{"formula": "a-Zr-Co (33.3 at.% Co, balance Zr)", "xc": "r²SCAN", "remark": "a learned potential made the glass", "S_vib at T = 300 K [k_B per atom]": 4.53, "zero-point energy per atom [meV atom⁻¹]": 26.2}
{"formula": "In2SbAs", "sg": "P-4m2", "xc": "r2SCAN+rVV10", "V(300 K) [Å3/atom]": 31.49, "theoretical density at a temperature of 300 K [g/cc]": 5.62, "bulk modulus without zero-point or thermal effects [GPa]": 52, "modulus of hydrostatic compression at a temperature of 0 K [GPa]": 51, "modulus of hydrostatic compression at a temperature of 300 K [GPa]": 51, "C_p(300 K) [J/(mol K)]": 96.0}
{"formula": "Ba4Se", "sg": "Pm-3m", "xc": "r2SCAN+rVV10", "ΔE_hull [meV atom⁻¹]": 118, "atomization energy per atom [eV/atom]": 3.16, "Fermi-level density of states [per eV per atom]": 1.07, "bare linear specific-heat coefficient γ_b [mJ/(mol K²)]": 12.60, "density [g/cc]": 3.77}
{"formula": "MgRh3O6", "sg": "P2/m", "xc": "r²SCAN", "ΔE_hull [meV atom⁻¹]": 73, "atomization energy per atom [eV/atom]": 4.77, "Fermi-level density of states [per eV per atom]": 0.38, "bare linear specific-heat coefficient γ_b [mJ/(mol K²)]": 8.9, "density [g/cc]": 6.54}
{"formula": "Pd2AuBi4", "sg": "R-3m", "xc": "r2SCAN+rVV10", "ΔE_hull [meV atom⁻¹]": 16, "atomization energy per atom [eV/atom]": 3.45, "Fermi-level density of states [per eV per atom]": 0.36, "bare linear specific-heat coefficient γ_b [mJ/(mol K²)]": 5.95, "density [g/cc]": 11.99, "formation enthalpy with spin-orbit coupling [eV/atom]": -0.124}
{"formula": "Cs3Ca4F12", "sg": "Im-3m", "xc": "r²SCAN", "ΔE_hull [meV atom⁻¹]": 80, "atomization energy per atom [eV/atom]": 4.65, "Fermi-level density of states [per eV per atom]": 0.87, "bare linear specific-heat coefficient γ_b [mJ/(mol K²)]": 39.1, "density [g/cc]": 3.54}
{"formula": "Mn2Ga2Ge", "sg": "C2/m", "xc": "r²SCAN", "ΔE_hull [meV atom⁻¹]": 97, "atomization energy per atom [eV/atom]": 3.29, "Fermi-level density of states [per eV per atom]": 0.34, "bare linear specific-heat coefficient γ_b [mJ/(mol K²)]": 4.00, "density [g/cc]": 6.81}
{"formula": "a-W7B3", "xc": "r²SCAN", "remark": "a learned potential made the glass", "DOS(E_F) [per eV per atom]": 0.44, "γ_band [×10⁻⁴ k_B/K per atom]": 1.2}
{"formula": "MgCm2IrO6", "sg": "P21/c", "xc": "r²SCAN", "ΔE_hull [meV atom⁻¹]": 3, "atomization energy per atom [eV/atom]": 5.99, "Fermi-level density of states [per eV per atom]": 0.15, "bare linear specific-heat coefficient γ_b [×10⁻⁴ k_B/K per atom]": 0.42, "density [g/cc]": 11.15, "net magnetic moment [μB per formula unit]": 13}
{"formula": "face-centered cubic La", "case": "temperature: 300", "expt.": "volume 37.30 Å³/atom (diffraction); La (α, P63/mmc): standard entropy 56.902 J/(mol K) (298 K)", "xc": "PET-OMat, anharmonic (SCPH), at 300 K, on a structure that the potential relaxed and DFT didn't", "MLIP-based SCPH volume V at T = 300 K [Å3/atom]": 37.11, "lattice vibrational entropy at T = 300 K (SCPH, ML force field) [J/(mol K)]": 56.9}
{"formula": "Ti4CoCu", "sg": "P4/mmm", "case": "(110)-plane biaxial strain: +1%", "xc": "PBEsol+DMFT", "Sommerfeld coefficient [mJ/(mol K²)]": 13.746}
{"formula": "IrPd3B2", "sg": "Pm", "xc": "r²SCAN", "ΔE_hull [meV atom⁻¹]": 51, "atomization energy per atom [eV/atom]": 5.54, "Fermi-level density of states [per eV per atom]": 0.24, "bare linear specific-heat coefficient γ_b [mJ/(mol K²)]": 3.42, "density [g/cc]": 11.66, "formation enthalpy with spin-orbit coupling [eV/atom]": -0.230}
{"formula": "BaNiIrGa", "sg": "R3m", "xc": "r²SCAN", "ΔE_hull [meV atom⁻¹]": 66, "atomization energy per atom [eV/atom]": 4.53, "Fermi-level density of states [per eV per atom]": 0.67, "bare linear specific-heat coefficient γ_b [mJ/(mol K²)]": 6.28, "density [g/cc]": 8.54, "formation enthalpy with spin-orbit coupling [eV/atom]": -0.364}
{"formula": "VIrAl2", "sg": "Fm-3m", "xc": "r²SCAN", "ΔE_hull [meV atom⁻¹]": 0.0, "atomization energy per atom [eV/atom]": 5.51, "Fermi-level density of states [per eV per atom]": 0.36, "bare linear specific-heat coefficient γ_b [mJ/(mol K²)]": 3.44, "density [g/cc]": 8.83, "formation enthalpy with spin-orbit coupling [eV/atom]": -0.754}
{"formula": "Mn2CrTe6", "sg": "P-31m", "xc": "r2SCAN+rVV10", "ΔE_hull [meV atom⁻¹]": 0.0, "atomization energy per atom [eV/atom]": 3.27, "Fermi-level density of states [per eV per atom]": 0.26, "bare linear specific-heat coefficient γ_b [mJ/(mol K²)]": 5.49, "density [g/cc]": 6.48, "formation enthalpy with spin-orbit coupling [eV/atom]": -0.413}
{"formula": "ZrTi2Nb6", "sg": "C2/m", "xc": "r²SCAN", "ΔE_hull [meV atom⁻¹]": 55, "atomization energy per atom [eV/atom]": 5.91, "Fermi-level density of states [per eV per atom]": 1.51, "bare linear specific-heat coefficient γ_b [mJ/(mol K²)]": 32.04, "density [g/cc]": 7.49}